r2SCAN+rVV10 predicts that NaVO2(IO3)2·H2O (P2_1) has a V NQCC (absolute value) of 5.83 MHz and a highest zero-field quadrupole resonance frequency of the V nuclei of 1.18 MHz.

r²SCAN gives CuGa7Sr2 (P-4m2) a SC gap of 0.21 meV, a relative spread of the superconducting gap of 37 %, a λL of 53 nm, a coherence length of 450 nm, an electronic specific heat coefficient γ including electron-phonon enhancement of 12 mJ/(K² mol of formula units) and a N(EF) for both spins of 0.31 per eV per atom.

r²SCAN predicts that MgO3Zn2 (P3m1) (+1.2% uniaxial strain parallel to [11-20]) has a static k value of 7.8.

HSE06 gives Cu3RuO6 (R-3) a theoretical Eg (one spin channel) of 2.55 eV.

r²SCAN gives Cu3OPSe3 (Cm) a specific heat capacity at constant volume cV (T = 298 K) of 0.378 kJ/(kg K).

As measured, ZrNiSn (F-43m) has a band gap of 0.46 eV (activation of high-temperature resistivity). GW (G0W0 from PBE) gives half-Heusler zirconium nickel tin (F-43m) a theoretical energy gap of 1.10 eV.

r²SCAN predicts that N2PdZr4 (Cmcm) has a volume-normalised absorption cross-section of a small spherical particle in water over 400–700 nm of 18 μm²/μm³ and a volume-normalised absorption cross-section of a small spherical particle in water over 700–1350 nm of 5.3 μm²/μm³.

r2SCAN+U gives Co2O6PaRb2 (Cm) a Co–O nearest-neighbor distance of 1.77 Å, a Pa–O nearest-neighbor distance of 2.10 Å and a Rb–O nearest-neighbor distance of 2.97 Å.

r²SCAN gives Al3Y3Zn2 (Cmcm) a g(EF) of 0.46 per eV per atom.

HSE06 + spin-orbit coupling predicts that electrons in ordered MoTe1.5Se0.5 (P3m1) has a thermopower at 900 K for a doping level of 1e+18 cm⁻³ of -480 uV/K, a thermopower at 900 K for a doping level of 1e+19 cm⁻³ of -503 uV/K, a thermopower at 900 K for a doping level of 1e+20 cm⁻³ of -313 uV/K and a thermopower at 900 K for a doping level of 1e+21 cm⁻³ of -134 uV/K.

AMSET without the carriers' screening of phonons (r2SCAN's bands fitted to HSE06's, with spin-orbit coupling) gives ordered Mg0.25Cd0.25Zn0.5Te (I-4) (temperature: 900, bands: hse06, carriers: holes, doping: 19) a Seebeck coefficient calculated with AMSET at 900 K and a hole concentration of 10¹⁹ cm⁻³ of 441 uV/K, a p-type PF_max (AMSET, 900 K) of 15.8 μW/(cm K²), a maximum p-type power factor along the best axis at 900 K from AMSET of 16.1 μW/(cm K²), an AMSET p-type PF_best/PF_worst at 900 K and the optimal doping for the best axis of 1.1 and a dimensionless figure of merit at 900 K, optimized over hole concentration, for an assumed phonon thermal conductivity of 0.84.

r2SCAN+rVV10 predicts that C22H44N2O4 (P-1) has a main component Vzz of the EFG tensor at N of -8.67 ×10²¹ V/m², an EFG asymmetry parameter η at the N site of 0.27, a N NQCC (absolute value) of 4.28 MHz and a highest zero-field quadrupole resonance frequency of the N nuclei of 3.50 MHz.

r2SCAN+rVV10 predicts that AtBrCa (C2/m) has a CBM effective mass of 0.94 mₑ.

a dielectric-dependent hybrid + spin-orbit coupling predicts that the NaTaO3/K0.5Na0.5TaO3 heterojunction (substrate: NaTaO3(001)) has a valence-band edge of NaTaO3 above that of K0.5Na0.5TaO3 of -0.160 eV, a theoretical band gap Eg of NaTaO3 of 4.481 eV and a theoretical band gap Eg of K0.5Na0.5TaO3 of 4.052 eV.

r2SCAN+U gives Zn3Mn2O7 (Cmc21) a band-gap shift per unit pressure of 21.5 meV/GPa, a theoretical hydrostatic deformation potential of the gap (dE_g/dlnV) of -4.39 eV, a theoretical hydrostatic deformation potential of the lowest direct gap (dE/d ln V) of -3.08 eV, a volume dependence of the magnetic moment, ∂ln m/∂ln V of 0.67 and a B of 204 GPa.

r²SCAN predicts that HfNiPtRh (Pmmm) has a C44 of 151 GPa, a C55 of 137 GPa and a C66 of 135 GPa.